Computed values

crystal  space group  case  functional  V/N [Å3/atom]  measured
disodium tetrachloromercurate  Fd-3m, #227  -  r2SCAN+rVV10  25.2  -
Ba1 S5 Sn2  Pccn, #56  -  r2SCAN meta-GGA  26.0  volume 25.21 Å³/atom (293 K, diffraction)
Ca2 Cr1 Nb2 O8  P-1, #2  -  r2SCAN+U  12.6  -
Co3 Si1  P6_3/mmc, #194  -  r2SCAN meta-GGA  10.6  -
Br7 Fe3 I1  P1, #1  -  r2SCAN+U+rVV10  27.9  -
Hg2 K1 Mo2 Nb1 Se4 Te2  Cm, #8  -  r2SCAN+rVV10  25.3  -
S1 Ta1 Te1  R-3m, #166  NSP calculation  optB86b-vdW  22.9  -
As1 H1 Sr1  P2_1/m, #11  biaxial ε_∥ = -1.6%, (010) plane  LAK  22.6  -